formula & space group & system & functional & remark & result & experiment \\
\hline
Ta3Nb3GaPt & R3 & 1 + 1 superlattice & vdW-DF-cx & - & density of states within about 0.4 eV of the Fermi level 1.142 states/eV per atom & - \\
RuGa2 & Fddd & - & BEEF-vdW & - & energy of formation -0.37 eV per atom & formation enthalpy = -123 kJ/mol (by direct synthesis calorimetry) \\
tetragonal In$_{2}$MgGeP$_{4}$ & I-4 & bands: hse06, direction: fastest, kelvin: 300, field: 100, length: 50 & ensemble Monte Carlo (on r²SCAN's valleys corrected by HSE06) & - & electron mobility along the field by Monte Carlo 1300 cm²/(V s) & - \\
Cd4Se3S & Pmn21 & S on Cd's site, site 2a at 0 0.83 0.48 & HSE06 & - & transition level above valence band (+2/+1) 0.10 eV; transition level below conduction band (+2/+1) 1.62 eV; transition level above valence band (+1/0) 0.46 eV; transition level below conduction band (+1/0) 1.27 eV; transition level above valence band (0/-2) 1.54 eV; transition level below conduction band (0/-2) 0.18 eV & - \\
amorphous GeO2 & - & La on Ge's site, mean over sites & r2SCAN & the same calculation in HSE06 failed its lab check; a learned potential made the glass & transition level above valence band (0/-1) 1.54 eV & - \\
orthorhombic TiSc$_{2}$O$_{5}$ & Pmmn & - & r²SCAN+rVV10 & - & density 3.66 g/cm³; cohesive energy 7.11 eV/atom & - \\
hcp Ti & - & (11-20) biaxial strain, ε = +0.5% & spline MEAM (force field) & - & energy relative to the unstrained cell 0.473 meV/atom; mean in-plane stress, positive in tension 0.872 GPa & - \\
trigonal CoZnSr$_{2}$O$_{2}$Se$_{2}$ & P3m1 & - & r2SCAN & - & distance to the next valence band of its spin 0.00 eV & - \\
cubic PtFe$_{4}$W & F-43m & - & r2SCAN & - & absorption of a small sphere in water (400 to 700 nm) 11 μm²/μm³; absorption of a small sphere in water (700 to 1350 nm) 3.7 μm²/μm³ & - \\
hexagonal Mn$_{12}$Yb$_{2}$P$_{7}$ & P-6 & - & r2SCAN & - & shear modulus 73.5 GPa; Young's modulus 169 GPa; Poisson ratio 0.15; density 6.84 g/cm³; hydrostatic bulk modulus 80.6 GPa; universal anisotropy index 0.05 & - \\
Bi3MoO7 & C2 & - & HSE06 & - & calculated least direct gap 2.04 eV & - \\
monoclinic Cr$_{3}$AgO$_{8}$ & C2/m & - & r²SCAN+U & - & shear modulus 29.2 GPa; Young's modulus 74.2 GPa; Poisson ratio 0.27; density 4.07 g/cm³; hydrostatic bulk modulus 42.1 GPa; universal anisotropy index 1.5 & - \\
(0 1 0) monoclinic C$_{8}$H$_{8}$BF$_{2}$LiN$_{2}$O$_{4}$ surface & P2$_{1}$/m & N (out of ON) termination above C, 2 H, C, C, 2 H, 2 H, C, C, 2 H, C, ON, O, C, LiBF$_{2}$, C, O, ON, C, 2 H, C, C, 2 H, 2 H, C, C, 2 H, C, ON and O, from the bulk band edges & HSE06 & - & surface ionization energy 8.63 eV & - \\
monoclinic Zr$_{3}$Sr$_{2}$O$_{8}$ & C2/m & Li$_\text{Sr}$ & r²SCAN with HSE06 band edges & further charges may be stable & transition level above valence band (0/-1) 1.19 eV; transition level below conduction band (0/-1) 4.31 eV & - \\
orthorhombic MgB$_{7}$ & Amm2 & - & r2SCAN & - & bulk modulus 178 GPa & - \\
Na4LiIO6 & C2/m & - & r2SCAN & - & electron density of states mass 0.56 m_e; effective density of conduction states at 300 K 1.1e+19 per cm³; distance to the next conduction band 3.88 eV; hole mass 4.4 m_e; hole density of states mass 8.5 m_e; effective density of valence states at 300 K 6.2e+20 per cm³ & - \\
Ba2Zn2BrF7 & P21/m & - & r2SCAN & - & shear modulus 28 GPa; Young's modulus 72 GPa & - \\
InAl3SbAs3 & Pmm2 & - & PBEsol & - & longitudinal speed of sound in a polycrystal 4.926 km/s; transverse speed of sound in a polycrystal 2.732 km/s; elastic Debye temperature 307.0 K & - \\
monoclinic Ti$_{2}$NpK$_{3}$Se$_{6}$ & C2/m & - & r²SCAN+rVV10 shifted to the HSE06 gap & - & refractive index at 589 nm (along a) 2.02; refractive index at 589 nm (along b) 2.12; refractive index at 589 nm (perpendicular to the ab plane) 2.38 & - \\
monoclinic TmSm$_{2}$Li$_{3}$Se$_{6}$ & C2/m & - & r2SCAN & - & nearest neighbours (Li–Se) 2.81 Å; nearest neighbours (Tm–Se) 2.83 Å; nearest neighbours (Sm–Se) 2.90 Å & - \\
orthorhombic Sn$_{2}$Ba$_{3}$O$_{7}$ & Cmmm & - & r²SCAN+rVV10 & - & electrons per atom (filled shells, O 2p) 5.2; band centre from the valence band top (filled shells, O 2p) -1.67 eV & - \\
cubic AgNaTe & F-43m & - & PBEsol & - & lowest optical phonon at the zone centre (negative if imaginary) 74.34 cm⁻¹ & - \\
BeZnSnPbP4 & I-4 & - & PET-OMat-S (machine-learned potential) & - & energy of formation -0.13 eV per atom & - \\
tetragonal RuMgLa$_{2}$C & P4/mmm & - & r2SCAN & - & absorption of a small sphere in water (400 to 700 nm) 21 μm²/μm³; absorption of a small sphere in water (700 to 1350 nm) 5.5 μm²/μm³ & - \\
RhAsSe & P213 & - & r²SCANh & - & volume 17.5 Å³ per atom & - \\
monoclinic SnGeS$_{3}$ & P2$_{1}$/c & N$_\text{S}$, 4e position (0.05, 0.68, 0.92), grown under conditions most conducive to this defect & r²SCAN+rVV10 with HSE06 band edges & further charges may be stable & formation energy with Fermi level at valence band top (charge +1) 3.29 eV; formation energy with Fermi level at valence band top (charge 0) 2.61 eV; formation energy with Fermi level at valence band top (charge -1) 2.80 eV & - \\
monoclinic C$_{3}$H$_{6}$BiN$_{9}$O & P2$_{1}$/c & - & r²SCAN+rVV10 & - & elastic constant (C11) 32.9 GPa; elastic constant (C12) 14.8 GPa; elastic constant (C13) 11.3 GPa; elastic constant (C22) 31.3 GPa; elastic constant (C23) 12.0 GPa; elastic constant (C33) 44.3 GPa & - \\
orthorhombic Ba$_{5}$As$_{2}$OSe & Cmc2$_{1}$ & - & r²SCAN+rVV10 & - & mean electron mass 0.36 electron masses & - \\
monoclinic HfSe$_{3}$ & P2$_{1}$/m & P$_\text{Se}$, 2e position (0.61, 0.25, 0.83), grown under conditions most conducive to this defect & r²SCAN+rVV10 with HSE06 band edges & - & formation energy with Fermi level at valence band top (charge 0) 1.60 eV; formation energy with Fermi level at valence band top (charge -1) 2.03 eV & - \\
ScIn2CrO6 & R3 & - & r²SCAN+U & - & net moment 0.00 μB per atom & - \\
tetragonal In$_{6}$HfY & P4/mmm & - & r2SCAN & - & plasma frequency 5.15 eV; rms Fermi velocity 8.47 ×10⁵ m/s; resistivity times mean free path 17.3 ×10⁻¹⁶ Ω m²; lowest plasma frequency 5.10 eV; highest plasma frequency 5.27 eV; resistivity times mean free path along best axis 16.9 ×10⁻¹⁶ Ω m² & - \\
monoclinic GaFe$_{5}$ & C2/m & uniaxial strain ε = +2.4% along [010] & r2SCAN & - & lowest optical phonon at the zone centre (negative if imaginary) 117.7 cm⁻¹ & - \\